Simulation summary

* Cu2FeInS4 (space group I-42m): r2SCAN meta-GGA highest phonon frequency 359 cm-1, highest longitudinal phonon frequency at gamma 354 cm-1, mean phonon frequency 202 cm-1, Debye temperature of the mean phonon frequency 387 K, widest phonon gap 72 cm-1, zero point energy 37.5 meV/atom
* cubic Y<sub>10</sub>Mn<sub>13</sub>C<sub>18</sub> (space group No. 217): r2SCAN meta-GGA (remark: may be too low, without LO-TO splitting) highest phonon frequency 1191 cm-1
* cubic CaInF<sub>6</sub> (space group No. 225): r2SCAN meta-GGA (remark: may be too low, without LO-TO splitting) highest phonon frequency 540 cm-1
* ZnIn2Se2S2 (space group C2): r²SCAN+rVV10 highest phonon frequency 333 cm-1, highest longitudinal phonon frequency at gamma 333 cm-1, mean phonon frequency 171 cm-1, Debye temperature of the mean phonon frequency 328 K, widest phonon gap 34 cm-1, zero point energy 31.8 meV/atom
* cubic manganous fluoride (MnF<sub>2</sub>) (space group No. 205): r²SCAN+U highest phonon frequency 473 cm-1, highest longitudinal phonon frequency at gamma 473 cm-1, mean phonon frequency 241 cm-1, Debye temperature of the mean phonon frequency 463 K, widest phonon gap 36 cm-1, zero point energy 44.9 meV/atom; vs measured: MnF2 (rutile, P42/mnm): Debye temperature 402.7 K (300 K, from elastic constants, Hill average of single-crystal constants, pulse ultrasonic)
* CsSmSiS4 (space group P212121): r²SCAN+rVV10 highest phonon frequency 587 cm-1, highest longitudinal phonon frequency at gamma 587 cm-1, mean phonon frequency 219 cm-1, Debye temperature of the mean phonon frequency 420 K, widest phonon gap 95 cm-1, zero point energy 40.7 meV/atom
* Y3MnGaS7 (space group P63): r2SCAN meta-GGA highest phonon frequency 398 cm-1, highest longitudinal phonon frequency at gamma 398 cm-1, mean phonon frequency 202 cm-1, Debye temperature of the mean phonon frequency 387 K, widest phonon gap 42 cm-1, zero point energy 37.5 meV/atom
* monoclinic rubidium hexatitanate (Rb<sub>2</sub>Ti<sub>6</sub>O<sub>13</sub>) (space group No. 12): r2SCAN meta-GGA highest phonon frequency 934 cm-1, highest longitudinal phonon frequency at gamma 934 cm-1, mean phonon frequency 366 cm-1, Debye temperature of the mean phonon frequency 702 K, widest phonon gap 0 cm-1, zero point energy 68.0 meV/atom
* tetragonal Li<sub>10</sub>Zn<sub>4</sub>O<sub>9</sub> (space group No. 137): r2SCAN meta-GGA highest phonon frequency 738 cm-1, highest longitudinal phonon frequency at gamma 737 cm-1, mean phonon frequency 393 cm-1, Debye temperature of the mean phonon frequency 754 K, widest phonon gap 0 cm-1, zero point energy 73.1 meV/atom
* cubic Mn<sub>2</sub>Fe<sub>21</sub>B<sub>6</sub> (space group No. 225): r2SCAN meta-GGA highest phonon frequency 607 cm-1, mean phonon frequency 281 cm-1, Debye temperature of the mean phonon frequency 538 K, widest phonon gap 162 cm-1, zero point energy 52.2 meV/atom, isochoric specific heat at 298 K 0.452 J/(g K)
* orthorhombic cupric sulfate (CuSO<sub>4</sub>) (space group No. 62): r2SCAN meta-GGA highest phonon frequency 1275 cm-1, highest longitudinal phonon frequency at gamma 1275 cm-1, mean phonon frequency 490 cm-1, Debye temperature of the mean phonon frequency 939 K, widest phonon gap 181 cm-1, zero point energy 91.1 meV/atom
* cubic Ba<sub>2</sub>MgSeO<sub>6</sub> (space group No. 225): r2SCAN meta-GGA highest phonon frequency 669 cm-1, mean phonon frequency 326 cm-1, Debye temperature of the mean phonon frequency 626 K, widest phonon gap 51 cm-1, zero point energy 60.7 meV/atom, isochoric specific heat at 298 K 0.419 J/(g K)
* cubic perovskite barium ruthenium trioxide: r2SCAN meta-GGA (remark: may be too low, without LO-TO splitting) highest phonon frequency 613 cm-1
* monoclinic CHN<sub>5</sub>O<sub>3</sub> (space group No. 9): r²SCAN+rVV10 highest phonon frequency 2775 cm-1, highest longitudinal phonon frequency at gamma 2770 cm-1, mean phonon frequency 797 cm-1, Debye temperature of the mean phonon frequency 1530 K, widest phonon gap 1036 cm-1, zero point energy 148.3 meV/atom
* tetragonal ZnFe<sub>2</sub>F<sub>6</sub> (space group No. 136): r²SCAN+U highest phonon frequency 525 cm-1, highest longitudinal phonon frequency at gamma 524 cm-1, mean phonon frequency 258 cm-1, Debye temperature of the mean phonon frequency 494 K, widest phonon gap 0 cm-1, zero point energy 47.9 meV/atom
* cubic cobalt sulfoantimonide (CoSbS) (space group No. 198): r2SCAN meta-GGA highest phonon frequency 355 cm-1, highest longitudinal phonon frequency at gamma 355 cm-1, mean phonon frequency 227 cm-1, Debye temperature of the mean phonon frequency 435 K, widest phonon gap 44 cm-1, zero point energy 42.1 meV/atom; vs measured: CoSbS (orthorhombic Pbca): Debye temperature 426 K (single crystal, calorimetric, heat capacity)
* WRu3 (space group P63/mmc): r2SCAN meta-GGA highest phonon frequency 267 cm-1, mean phonon frequency 170 cm-1, Debye temperature of the mean phonon frequency 327 K, widest phonon gap 0 cm-1, zero point energy 31.7 meV/atom, isochoric specific heat at 298 K 0.193 J/(g K)
* Cr5B3 (space group I4/mcm): r2SCAN meta-GGA highest phonon frequency 766 cm-1, mean phonon frequency 395 cm-1, Debye temperature of the mean phonon frequency 758 K, widest phonon gap 96 cm-1, zero point energy 73.5 meV/atom, isochoric specific heat at 298 K 0.501 J/(g K)
* monoclinic Ag<sub>2</sub>SiS<sub>3</sub> (space group No. 9): r2SCAN meta-GGA highest phonon frequency 608 cm-1, highest longitudinal phonon frequency at gamma 608 cm-1
* CrB-type scandium monosilicide (space group No. 63): r2SCAN meta-GGA highest phonon frequency 399 cm-1, mean phonon frequency 255 cm-1, Debye temperature of the mean phonon frequency 489 K, widest phonon gap 0 cm-1, zero point energy 47.4 meV/atom, isochoric specific heat at 298 K 0.598 J/(g K)
* tetragonal aluminium orthovanadate (AlVO<sub>4</sub>) (space group No. 82): r2SCAN meta-GGA highest phonon frequency 1076 cm-1, highest longitudinal phonon frequency at gamma 1075 cm-1, mean phonon frequency 448 cm-1, Debye temperature of the mean phonon frequency 860 K, widest phonon gap 314 cm-1, zero point energy 83.4 meV/atom
* Ag5AuF8 (space group I-4): r2SCAN meta-GGA highest phonon frequency 548 cm-1, highest longitudinal phonon frequency at gamma 544 cm-1, mean phonon frequency 176 cm-1, Debye temperature of the mean phonon frequency 337 K, widest phonon gap 153 cm-1, zero point energy 32.7 meV/atom
* cubic caesium magnesium fluoride (CsMgF<sub>3</sub>) (space group No. 221): r2SCAN meta-GGA highest phonon frequency 436 cm-1, highest longitudinal phonon frequency at gamma 436 cm-1, mean phonon frequency 226 cm-1, Debye temperature of the mean phonon frequency 434 K, widest phonon gap 39 cm-1, zero point energy 42.0 meV/atom
* Cr3Ga (space group Pm-3n): r2SCAN meta-GGA highest phonon frequency 275 cm-1, mean phonon frequency 185 cm-1, Debye temperature of the mean phonon frequency 354 K, widest phonon gap 0 cm-1, zero point energy 34.3 meV/atom, isochoric specific heat at 298 K 0.412 J/(g K)